DFT results

Compound & Symmetry & Case & Functional & Remark & Result & lab value \\
\hline
AgTaS$_3$ & Cmcm, orthorhombic & P$_{S}$, crystallographic site 8f, atomic coordinates (0, 0.33, 0.57) & r2SCAN with HSE06 band edges & further charges may be stable & (+/-) level relative to the valence band maximum 0.33 eV; (+/-) level's depth below the conduction band minimum 0.05 eV & - \\
YScB$_2$O$_6$ & P-1, triclinic & - & DFT-HSE06 & - & calculated energy gap 6.3 eV & - \\
Hg$_3$S$_2$I$_2$ & Imma, orthorhombic & - & DFT-HSE06 & - & calculated energy gap 2.4 eV & band gap 2.25 eV (powder, 298 K, UV-vis diffuse reflectance) \\
AlGeTe & R-3m, rhombohedral & - & r2SCAN+rVV10 & - & cell volume per atom 28 Å3/atom & - \\
chalcopyrite CuBS$_2$ & - & Be$_{B}$ & DFT-HSE06 & - & (0/-) level relative to the valence band maximum 0.13 eV; (0/-) level's depth below the conduction band minimum 2.64 eV & - \\
BiIn$_3$Te$_6$ & R-3m, rhombohedral & - & r2SCAN+rVV10 & - & cell volume per atom 35 Å3/atom & - \\
Ba4Bi2S & I4/mmm & - & r2SCAN+rVV10 & - & E$_{form}$ -1.4 eV atom⁻¹ & - \\
BaMn$_2$FeSi$_2$O$_9$ & C2, monoclinic & - & r2SCAN+U & without LO-TO splitting & highest Γ-point phonon frequency 1060 cm-1 & - \\
ordered W$_{0.75}$Mo$_{0.25}$S$_2$ & P-6m2, hexagonal & W 4f7/2 core level & DFT-HSE06 & - & binding energy E$_B$ (E$_{VBM}$ = 0) 32.01 eV & - \\
EuIrIn$_4$ & Cmcm, orthorhombic & - & DFT-r2SCAN & - & DOS at E$_F$ 0.50 per eV per atom & - \\
WSb2F & C2/m & - & r2SCAN+rVV10 & - & E$_{form}$ -0.8 eV atom⁻¹ & - \\
B-ditantalum pentoxide & - & Mn$_{Ta}$, on 1 of 8 sublattice sites & DFT-HSE06 & doubtful & calculated widest DOS gap near the Fermi level E$_F$ 1.857 eV & undoped Ta2O5 (phase not stated): band gap 4.0 eV \\